Within HSE06, CaCuN (P4/mmm) is found to have a calculated Eg of 0.47 eV.

Zn2HgAsI3 (Pm) (+2.4% biaxial (010) strain at constant perpendicular cell length) was studied in sX-LDA, where its calculated Eg equals 1.34 eV.

Within M11, SrO3 (Aea2) (shear strain of +4.5% between the [100] and [010] directions) is found to have a calculated Eg of 10.19 eV.

Zr2W2N3 (C2/m) (under uniaxial strain of -0.8% in the [100] direction) was studied in PBEsol, where its calculated Eg equals 0.00 eV.

Within HSE06, LiGdCl4 (I41/a) is found to have a calculated Eg of 5.80 eV.

Within GFN1-xTB (tight binding), 1T-NbSe2 (P-3m1) (+5.4% shear strain between [11-20] and [0001]) is found to have a calculated Eg of 0.00 eV. In experiments on unstrained NbSe2 (trigonal prismatic polymorph), the band gap is 0 eV (a metal, no gap).

Within PBEsol, Hf3WN4 (Cmmm) is found to have a calculated Eg of 0.00 eV.

The (110) surface of PbSbO2I (P21/m) (11.0 Å film) was studied in MS0, where its calculated Eg equals 2.55 eV. Measurements on bulk PbSbO2I (alloy, I4/mmm) find a band gap of 2.48 eV (UV/Vis diffuse reflectance).

Within r2SCAN+rVV10, ZrS2IBr (P-1) is found to have a calculated Eg of 1.56 eV.

Within PBEsol+DMFT, a MnAsSe(001) slab (P21/c) (5.3 Å thick film) is found to have a calculated Eg of 0.00 eV.

PtCo3Ni (R3m) was studied in r2SCAN, where its calculated Eg equals 0.00 eV.

Within r2SCAN, Cs2WO3S (P-3) is found to have a calculated Eg of 3.66 eV.

Within HSE06, TlUF5 (P21/c) is found to have a calculated Eg of 3.41 eV.

Within HSE06, YCo9Al2 (P4/mbm) is found to have a calculated Eg of 0.00 eV.

SrPt3Ga2 (P6/mmm) was studied in HSE06, where its calculated Eg equals 0.00 eV.

Within HSE06, SrMg2MnSe4 (Cmcm) is found to have a calculated Eg of 2.78 eV.

Within DD-r2SCANH with spin-orbit coupling, stannite CuZn2InSe4 is found to have a calculated Eg of 1.46 eV.

SrRh(PO4)2 (C2/m) was studied in HSE06, where its calculated Eg equals 1.58 eV.

BeZn2CdSe4 (P-42m) (on the lattice of BeZn2CdS4) was studied in HSEsol, where its calculated Eg equals 2.94 eV.

Y4CoAl12 (Im-3m) (spin-paired calculation) was studied in r2SCAN, where its calculated Eg equals 0.00 eV.

Mg2(BO3)F (Pnma) was studied in HSE06, where its calculated Eg equals 6.54 eV.

Within r2SCAN+rVV10, NaHgCl3 (Pnma) is found to have a calculated Eg of 3.05 eV.

Within PBEsol, Sb4Te4Se3S (P1) (under uniaxial strain of -3% in the [010] direction) is found to have a calculated Eg of 0.00 eV.

a Pt5Ni4Cu(110) slab (P4/mmm) (7.6 Å thick film) was studied in PBEsol, where its calculated Eg equals 0.00 eV.

Within LDA, PdS2Cl2 (C2/m) is found to have a calculated Eg of 0.00 eV.

Ca5MnP4 (Cm) was studied in r2SCAN, where its calculated Eg equals 1.44 eV.

PdRh2Te2 (Ibam) was studied in r2SCAN, where its calculated Eg equals 0.00 eV.

In4Al2P3Sb2As (R3) (-0.75% (10-10) biaxial strain) was studied in HSE06, where its calculated Eg equals 0.51 eV.

Rb2Ag2NpTe4 (C2/m) was studied in HSE06, where its calculated Eg equals 0.67 eV.

TlCrMoF6 (C2/c) was studied in r2SCAN+U, where its calculated Eg equals 2.16 eV.

Within HSE06, FeCoAs (F-43m) is found to have a calculated Eg of 0.00 eV.

Within HSE06, Ba2PoO (P4/nmm) is found to have a calculated Eg of 2.40 eV.